Computed values

At the HSE level, monoclinic F2FeNaO6P2 (space group No. 14) shows a magnitude of the largest Fe magnetic moment within atomic spheres of 4.11 μB. According to r²SCAN+rVV10, triclinic C4H4N4O8 (space group No. 2) has an avg. Bader vol. (C) of 7.1 Å³, an avg. Bader vol. (H) of 5.1 Å³, an avg. Bader vol. (O) of 15.5 Å³ and an avg. Bader vol. (N) of 6.4 Å³. According to r²SCAN, tetragonal AlBiPt2Zr2 (space group No. 122) (at 600 K) has a phononic part of the thermal conductivity for heat flow along the crystallographic a axis of 5.0 W/m·K, a lattice thermal conductivity along the b axis of 5.0 W/m·K and a κ_L along c of 4.5 W/m·K. At the r²SCAN level, monoclinic KO12P4Tb (space group No. 4) shows a maximum longitudinal piezoelectric stress coefficient of 0.34 C/m2, a piezoelectric coefficient d_33 maximized over crystal orientation of 4.7 pC/N, a highest piezoelectric d constant for shear deformation of 6.9 pC/N, a magnitude of the hydrostatic piezoelectric coefficient d_h of 3.4 pC/N, a maximum longitudinal piezoelectric voltage coefficient of 69.0 mV m/N and a maximum piezoelectric coupling k² for the thickness mode of 1.7 %. When CoGa3 (P42/mnm) is measured, a = 6.23, c = 6.431 Å. According to vdW-DF-cx, tetragonal CoGa3 (space group No. 136) has a lattice constant a of 6.193 Å and a lattice parameter c of 6.388 Å. At the r²SCAN level, LiSrHg2F8 (space group P-1) shows a Drude plasma frequency of 0.77 eV, an rms band velocity at the Fermi level of 0.83 ×10⁵ m/s, a figure of merit ρ_0λ of 74.2 ×10⁻¹⁶ Ω m², a minimum plasma energy ħω_p of 0.38 eV, a largest principal value of ω_p of 1.09 eV and a ρ_0λ along the best axis of 40.1 ×10⁻¹⁶ Ω m². According to r²SCAN+rVV10 with HSE06 band edges, P-4m2 Si3Ge(112) [diamond structure (110)] on Pa-3 RuTe2(110) has a ΔE_v (film relative to the substrate) of 0.85 eV and a ΔE_c (film relative to the substrate) of 0.97 eV. According to r²SCAN+rVV10 with HSE06 band edges, the H_i defect in tetragonal Ag2AlInTe4 (space group No. 82) (in the growth that favours it most) has a defect formation energy at mid-gap of 1.86 eV. According to r²SCAN+rVV10, Ca3In2As4 (space group Pnnm) has a Ca phonon band center of 163 cm-1, an In phonon band center of 120 cm-1 and an As phonon band center of 147 cm-1. According to r²SCAN, tetragonal H4PtRb2 (space group No. 136) has a maximum phonon frequency of 2074 cm-1, an average phonon frequency of 648 cm-1, a first-moment Debye temperature of 1243 K, a widest phononic band gap of 769 cm-1, an energy of zero-point lattice vibrations of 120.5 meV per atom and a mass-specific isochoric heat capacity at 298 K of 0.282 J/(g K). At the r²SCAN+rVV10 with HSE06 band edges level, F on Se's site in SbAs3Se6 (space group P21/m) (site 2e at 0.98 0.25 0.63, in the growth that favours it most) shows a defect formation energy at mid-gap of 0.68 eV. According to r²SCAN, orthorhombic TaW3 (space group No. 63) has a DOS(E_F) of 0.33 per eV per atom. Experimentally, Ca2Mg5Si8O22(OH)2 (C2/m) has a refractive index of 1.622 (tremolite, at 589 nm, single value for birefringent mineral). According to r²SCAN shifted to the HSE06 gap, Ca2Mg5Si8O22(OH)2 (space group C2/m) has a refractive index at 589 nm at 38° to the c axis of 1.60, a refractive index n_b at 589 nm of 1.61 and a n (λ = 589 nm, E at 23° to a) of 1.62. At the r²SCAN with HSE06 band edges level, the Al_Sn defect in inverse spinel magnesium orthostannate (space group No. 74) (in the growth that favours it most) (remark: further charges may be stable) shows a defect formation energy at mid-gap of 1.27 eV. According to r²SCAN+U, cubic F12Li3NaNi4 (space group No. 204) has an electron DOS effective mass of 14 m₀, an effective density of states in the conduction band at 300 K of 1.3e+21 cm^-3, an energy separation to the next conduction band of the same spin of 0.00 eV, a hole effective mass m_h* of 6.0 m₀, a m*_DOS,h of 11 m₀ and an effective density of states in the valence band at 300 K of 9.7e+20 cm^-3. According to r²SCAN, monoclinic NTiZr (space group No. 12) has a volume-specific absorption cross-section σ_abs/V of a small sphere in H₂O (400–700 nm) of 16 μm²/μm³ and a volume-specific absorption cross-section σ_abs/V of a small sphere in H₂O (700–1350 nm) of 5.8 μm²/μm³. At the r²SCAN level, orthorhombic AsCo4Sb3 (space group No. 25) shows a volume dependence of the magnetic moment, ∂ln m/∂ln V of 5.85 and a bulk modulus of elasticity of 124 GPa. At the r²SCAN + SOC level, orthorhombic Bi2MgO5 (space group No. 61) shows a valence-band spin splitting Δ_v of 0.00 meV, a valence-band spin-splitting constant of 0.00 eV Å, a CB spin splitting of 0.00 meV and a linear spin-splitting coefficient of the conduction band of 0.00 eV Å. According to HSE06 + SOC, mobile electrons in rhombohedral BaMo2O8Rb2 (space group No. 166) has a Seebeck coefficient S at T = 300 K and doping concentration 1e+18 cm⁻³ of -693 uV/K, a Seebeck coefficient S at T = 300 K and doping concentration 1e+19 cm⁻³ of -495 uV/K, a Seebeck coefficient S at T = 300 K and doping concentration 1e+20 cm⁻³ of -299 uV/K and a Seebeck coefficient S at T = 300 K and doping concentration 1e+21 cm⁻³ of -117 uV/K. According to r²SCAN+rVV10 with HSE06 band edges, the Al_Sn defect in monoclinic CdCu2Se3SnTe (space group No. 8) (in the growth that favours it most) has a defect formation energy ΔH_D,q (q = 0, E_F = E_V) of 0.69 eV and a defect formation energy ΔH_D,q (q = -1, E_F = E_V) of 0.73 eV. According to r²SCAN, tetragonal BiSbTi2Zr2 (space group No. 107) (remark: metallic, and in good metals electrons carry most of the heat) has a K/G of 2.66, a v_l of 4.62 km/s, a S-wave velocity V_S of 2.31 km/s, a v_m of 2.59 km/s, a characteristic Debye temperature Θ of 279 K and a glass limit of κ_lat of 0.67 W/m·K. At the HSE level, Al on Te's site in gamma-TeO2 (space group P212121) shows a (-/3-) level relative to the valence band maximum of 3.71 eV and a (-/3-) level's depth below the conduction band minimum of 0.54 eV. Experimentally, ZrSiO4 (I41/amd) has a formation enthalpy of -2034.2 kJ/mol (zircon, 298.15 K). According to PBE0, ZrSiO4 (space group I41/amd) has an E_form of -3.30 eV/atom. According to r²SCAN, monoclinic GeNi8V2 (space group No. 12) has a 3d-projected local density of states at the Fermi level per eV per vanadium atom of 1.23, a 3d-projected local density of states at the Fermi level per eV per nickel atom of 0.64, a 4s-projected local density of states at the Fermi level per eV per germanium atom of 0.062 and a 4p-projected local density of states at the Fermi level per eV per germanium atom of 0.24. According to r²SCAN, olivine iron germanium sulfide has an avg. Bader charge (Fe) of 1.15 e, an avg. Bader charge (Ge) of 1.38 e and an avg. Bader charge (S) of -0.92 e. At the r²SCAN level, triclinic O12Sc2Se4Sr (space group No. 2) shows an elastic constant C44 of 28.4 GPa, an elastic constant C55 of 23.2 GPa, an elastic constant C66 of 27.9 GPa, an elastic constant C14 of -4.0 GPa, an elastic constant C15 of -0.1 GPa and an elastic constant C16 of -1.3 GPa. At the r²SCAN level, tetragonal CoLaMnSi2 (space group No. 119) shows a volume dependence of the magnetic moment, ∂ln m/∂ln V of 1.38 and a bulk modulus of elasticity of 97.5 GPa. At the r²SCAN + SOC level, monoclinic H7IrRb2 (space group No. 15) shows a valence-band spin splitting Δ_v of 0.00 meV, a valence-band spin-splitting constant of 0.00 eV Å, a CB spin splitting of 0.00 meV and a linear spin-splitting coefficient of the conduction band of 0.00 eV Å. According to HSE06 + SOC, mobile electrons in cotunnite hafnia (space group No. 62) has a Seebeck coefficient S at T = 300 K and doping concentration 1e+18 cm⁻³ of -482 uV/K, a Seebeck coefficient S at T = 300 K and doping concentration 1e+19 cm⁻³ of -286 uV/K, a Seebeck coefficient S at T = 300 K and doping concentration 1e+20 cm⁻³ of -112 uV/K and a Seebeck coefficient S at T = 300 K and doping concentration 1e+21 cm⁻³ of -25 uV/K. According to r²SCAN, Ir2AgB2 (space group I4/mmm) has a calculated band gap in the presence of spin-orbit coupling of 0.00 eV. At the HSE level, MgNi2WO6 (space group R3) shows a magnitude of the largest Ni magnetic moment within atomic spheres of 1.69 μB. According to r²SCAN, tetragonal AlN4Sc3 (space group No. 139) (at 5 GPa) has a wavenumber of the lowest-lying optical phonon at the Brillouin zone centre (negative if imaginary) of 46.32 cm-1.